Calculated properties

1. SrCu2Se2 (I4/mmm): PBEsol K$_{0}$ 69 GPa
2. hexagonal Mo$_{2}$AsB (No. 187): PET-OMAD-S (machine-learned potential) Hill shear modulus 139.2 GPa, polycrystalline Young's modulus (Hill) 345.6 GPa, C$_{11}$ 336.9 GPa, C$_{12}$ 121.6 GPa, C$_{13}$ 159.0 GPa, C$_{33}$ 494.5 GPa
3. monoclinic SnHg$_{2}$Se$_{4}$ (No. 7): HSE06 atomic volume 29.5 A^3/atom [experiment: SnHg2Se4 (I-4): volume = 27.55 Å³/atom (diffraction)]
4. alpha-FeSO$_{4}$: PBE net spin moment 0.67 μB/atom
5. rock-salt GaN (No. 225): PBEsol (remark: doubtful) average ε$_{∞}$ 8.118, n$_{avg}$ (long-wavelength limit, mean over directions) 2.849 [experiment: GaN (P63mc): electronic permittivity = 5.35, refractive index = 2.29 (300 K, infrared)]
6. tetragonal GaSc$_{2}$N$_{3}$ (No. 139): PBEsol softest optical mode frequency at q = 0 (negative if unstable) 68.20 cm⁻¹
7. GeICl (P21/m), gap: HSE06, wavelength: 589, thickness: 500: r2SCAN calculated Kane parameter E$_{p}$ for the transition across the lowest direct bandgap 1.95 eV
8. tetragonal MgCs$_{3}$ICl$_{4}$ (No. 140): r2SCAN+rVV10 density 3.42 g/cm^3, energy relative to the most stable decomposition products 44 meV/atom, cohesive energy 3.39 eV atom⁻¹